DFT results

cubic lanthanum(III) oxide, based on the r2SCAN crystal structure
functional: diffusion Monte Carlo
energy of cohesion: 7.20 eV per atom
measured: La2O3 (P-3m1): cohesive energy 7.052 eV per atom (heats of formation)

O5 Pu1 Rb1 Sr2 [Immm]
functional: r2SCAN shifted to the HSE06 gap
index of refraction for a-polarized light (589 nm): 1.88
refractive index along the b axis at 589 nm: 1.89
refractive index nc at 589 nm: 1.98

In1 K3 O9 Pu2 [P3̄m1]
functional: r2SCAN
mh (∥ ab): 16 m₀
mh* along c: 7.7 m₀

titania [Pnma]
functional: r2SCAN
electric field gradient Vzz at Ti: 2.09 ×10²¹ V/m²
Ti quadrupolar asymmetry parameter ηQ: 0.09
modulus of the titanium nuclear quadrupole coupling e²Qq/h: 12.5 MHz
maximum titanium nuclear quadrupole resonance (NQR) frequency: 2.67 MHz
measured: TiO2 (I41/amd): quadrupole coupling 4.79 MHz (for Ti, for ⁴⁹Ti, at room temperature, by nuclear magnetic resonance, on a powder); TiO2 (P42/mnm): field gradient asymmetry 0.19 (for Ti, at room temperature, by nuclear magnetic resonance, on a powder)